DFT results

Pt₂HgBi (P6̄m2)
functional: DFT (r2SCAN)
volume: 21.6 A^3/atom

K2PdBrCl3 (Amm2)
functional: PET-MAD-S 1.6 (machine-learned potential)
mixing enthalpy with respect to P4/mmm K₂PdBr₄ and P4/mmm K₂PdCl₄: -0.165 meV/atom

antifluorite Li₂O, under biaxial strain of +2.4% in the (111) plane, other dimensions fixed
functional: HSE06@PBE
calculated Eg (direct): 6.689 eV

alpha-cristobalite SiO2 (P41212), at 6 GPa
functional: DFT-PBEsol
bulk elastic modulus: 45 GPa
expt.: SiO2 (P41212): bulk modulus 11.5 GPa (single crystal, X-ray diffraction under pressure)